{"formula": "Nb2TiSiC4", "sg": "P3m1", "case": "+3% shear, axes [1-100] and [0001]", "xc": "PET-OMat-S (machine-learned potential)", "minimum optical phonon frequency ω_min at the Γ point (imaginary modes negative) [1/cm]": 71.30}
{"formula": "Ti8C5O3", "sg": "R-3m", "xc": "DFT (r2SCAN)", "avg. Bader vol. (Ti) [Å^3]": 8.0, "avg. Bader vol. (C) [Å^3]": 12.5, "avg. Bader vol. (O) [Å^3]": 11.1}
{"formula": "C16H18Cs2N4O12V2", "sg": "P-1", "xc": "hybrid DFT (HSE06)", "computed bandgap energy [eV]": 2.46}
{"formula": "C13H4O2S5", "sg": "P-1", "xc": "r2SCAN+rVV10", "DOS effective mass m_d* of the conduction band [m0]": 3.8, "CB effective density of states at 300 K [cm^-3]": 1.8e+20, "energy of the next conduction band above the lowest one [eV]": 0.12, "m_h* [m0]": 6.7, "density of states effective mass of holes [m0]": 7.7, "effective density of states in the valence band at 300 K [cm^-3]": 5.3e+20}
{"formula": "CsCdVCl6", "sg": "C2", "xc": "r2SCAN+U+rVV10", "distance to the convex hull [meV/atom]": 46, "volumetric mass density [g/cm3]": 2.98}
{"formula": "Ti2AlC MAX phase", "sg": "P63/mmc", "case": "Sn substituting for Al, 12.5% Sn", "xc": "optB88-vdW", "density of states within about 0.4 eV of the Fermi energy [states/eV per atom]": 0.399}
{"formula": "MnC5O5I", "sg": "Cmcm", "xc": "r2SCAN+U+rVV10", "cell volume per atom [Å^3/atom]": 17.1, "measured": "volume 18.07 Å³/atom (150 K, diffraction)"}
{"formula": "MgZrPd2Ga2", "sg": "P-3m1", "xc": "DFT (r2SCAN)", "spectral width of the hyperbolic regime [eV]": 0.00, "average interband ε₂ between 800 and 2500 nm": 19}
{"formula": "Si0.15625Ge0.84375/Si0.03125Ge0.96875 on Ge(001)", "xc": "HSE06+SOC", "electron barrier from Si0.15625Ge0.84375 into Si0.03125Ge0.96875 [eV]": -0.0329, "hole barrier from Si0.15625Ge0.84375 into Si0.03125Ge0.96875 [eV]": -0.0778, "computed bandgap of Si0.15625Ge0.84375 [eV]": 0.844, "computed bandgap of Si0.03125Ge0.96875 [eV]": 0.733}
{"formula": "β-sodium disulfide", "xc": "r2SCAN+SOC", "Seebeck coefficient S of the undoped material at 900 K [μV/K]": -458}
{"formula": "AuAlTe", "sg": "C2/m", "xc": "r2SCAN+rVV10", "spectral position of the reflectivity minimum [nm]": 500, "reflectance at the dip [%]": 42}
{"formula": "BeGeAsP", "sg": "I212121", "xc": "DFT (r2SCAN)", "DOS effective mass m_d* of the conduction band [m0]": 0.59, "CB effective density of states at 300 K [cm^-3]": 1.1e+19, "energy of the next conduction band above the lowest one [eV]": 0.01, "m_h* [m0]": 0.34, "density of states effective mass of holes [m0]": 0.57, "effective density of states in the valence band at 300 K [cm^-3]": 1.1e+19}
{"formula": "Ba4Ag3Ga", "sg": "Pmm2", "xc": "DFT (r2SCAN)", "plasma frequency ω_p [eV]": 2.54, "Fermi velocity v_F (rms) [×10⁵ m/s]": 3.74, "bulk resistivity × electron mean free path [×10⁻¹⁶ Ω m²]": 30.6, "ω_p,min [eV]": 1.33, "largest intraband plasma frequency [eV]": 3.01, "ρ_0λ along the best axis [×10⁻¹⁶ Ω m²]": 22.3}
{"formula": "Ba2MgBiSb", "sg": "Cmc21", "case": "La on Ba's site, site 4a at 0 0.03 0", "xc": "hybrid DFT (HSE06)", "remark": "further charges may be stable", "E(+/0) - E_VBM [eV]": 1.18, "E_CBM - E(+/0) [eV]": 0.02}
{"formula": "AlN (aluminum nitride)", "case": "+3% shear, axes [1-100] and [11-20]", "xc": "DFT (r2SCAN)", "strain energy per atom [meV/atom]": 3.966, "shearing stress [GPa]": 4.082}
{"formula": "Hf3Zr3O2", "sg": "P1", "xc": "DFT (PBEsol)", "E_form [eV atom⁻¹]": -1.48}
{"formula": "AgZnScF6", "sg": "P-31c", "xc": "DFT (r2SCAN)", "rms displacement of F along c at 298 K [angstrom]": 0.162, "rms thermal displacement of F atoms normal to the c axis at 298 K [angstrom]": 0.144}
{"formula": "Rh6GaAl5(001) slab", "sg": "Cmmm", "case": "terminated by a half layer of GaAl2 over 3 Rh", "xc": "DFT (r2SCAN)", "isotropic part of the surface stress tensor (positive for tension) [N/m]": 2.4}
{"formula": "Ta5Nb6Pt", "sg": "Immm", "xc": "DFT (r2SCAN)", "free-carrier plasma energy without interband screening [eV]": 5.77, "minimum unscreened plasma energy over polarizations [eV]": 5.19, "energy of the lowest-lying plasmon [eV]": 13.99, "plasmonic quality factor −ε_1/ε_2 at 633 nm": 0.32, "solar absorptance α_s (opaque) [%]": 32, "T_vis of a 10 nm film [%]": 20}
{"formula": "Ni2Cu2AuZn2", "sg": "C2/m", "xc": "DFT (r2SCAN)", "volume-specific absorption cross-section σ_abs/V of a small sphere in H₂O (400–700 nm) [μm²/μm³]": 18, "volume-specific absorption cross-section σ_abs/V of a small sphere in H₂O (700–1350 nm) [μm²/μm³]": 5.4}
{"formula": "double perovskite LiBa2ReO6", "xc": "r2SCAN shifted to the HSE06 gap", "n(0)": 2.22, "high-frequency dielectric constant": 4.91, "index of refraction at 589 nm": 2.32, "Abbe number": 15, "E_onset (direct absorption, α = 1/μm) [eV]": 3.63, "computed optical absorption onset relative to E_g [eV]": 0.39}
{"formula": "La5AgS8", "sg": "I-4", "case": "neutral S vacancy (site 1 of 2), 28-atom cell, from the pure elements", "xc": "hybrid DFT (HSE06)", "E_form [eV]": 3.06}
{"formula": "Ba3Mn2ZrO9", "sg": "P6_3/mmc", "xc": "r2SCAN+U", "bulk modulus B_0 [GPa]": 145}
{"formula": "YScCr2O8", "sg": "F222", "xc": "r2SCAN+U", "per-atom electron population of the occupied O(2p) states": 4.8, "band center ε_2p − E_VBM of occupied O states [eV]": -4.14}
{"formula": "NiPt2Cu", "sg": "I4/mmm", "xc": "r2SCAN+SOC", "local orbital moment on Ni for spin quantisation along the c axis [Bohr magnetons]": 0.067}
{"formula": "TiCuAl2", "sg": "I-4m2", "xc": "DFT (r2SCAN)", "minimum optical phonon frequency ω_min at the Γ point (imaginary modes negative) [1/cm]": 167.3}
{"formula": "HfO2 (hafnia)", "sg": "Pca2_1", "case": "defect pair of Ti substituting for Hf and a Hf vacancy (Ti_Hf–V_Hf)", "xc": "DFT (r2SCAN)", "remark": "Ti_Hf–v_Hf(-5) may not be converged; Ti_Hf–v_Hf can rearrange into a lower defect; v_Hf(-4) may not be converged; v_Hf can rearrange into a lower defect", "E_b for (Ti_Hf-V_Hf)^5- from Ti_Hf^- + V_Hf^4- (positive = bound) [eV]": -0.36}
{"formula": "WMoSe4", "sg": "P-6m2", "xc": "r2SCAN+rVV10", "electron mass m* in the basal (ab) plane [m0]": 0.61, "electron effective mass along the c axis [m0]": 0.58}
{"formula": "MgRuSn4", "sg": "I4/mcm", "case": "free carriers (electrons)", "xc": "r2SCAN+SOC", "remark": "The undoped crystal's own electrons and holes change the coefficient by 10 μV/K or more up to 10²¹ per cm³ at 300 K, up to 10²¹ at 600 K and up to 10²¹ at 900 K, and the second set's often at heavier doping and lower temperature too. Those values hang on the overlap, and on giving electrons and holes the same relaxation time. HSE06 gives these bands no gap", "(S²σ/τ)_max at T = 300 K [×10¹⁰ W/(m K² s)]": 9.7, "(S²σ/τ)_max at T = 600 K [×10¹⁰ W/(m K² s)]": 9.4, "(S²σ/τ)_max at T = 900 K [×10¹⁰ W/(m K² s)]": 6.1}
{"formula": "Ag3TiF7", "sg": "R3m", "case": "holes", "xc": "HSE06+SOC", "remark": "The holes are so heavy that they may hop rather than move in bands, which the calculation assumes", "S (600 K, doping 1e+18 cm⁻³) [μV/K]": 899, "S (600 K, doping 1e+19 cm⁻³) [μV/K]": 701, "S (600 K, doping 1e+20 cm⁻³) [μV/K]": 502, "S (600 K, doping 1e+21 cm⁻³) [μV/K]": 303}
{"formula": "HfNH", "sg": "F-43m", "xc": "PBEsol+U", "minimum optical phonon frequency ω_min at the Γ point (imaginary modes negative) [1/cm]": 382.4}
{"formula": "AuGeAs", "sg": "C2", "xc": "DFT (r2SCAN)", "elastic constant C46 [GPa]": -11.7}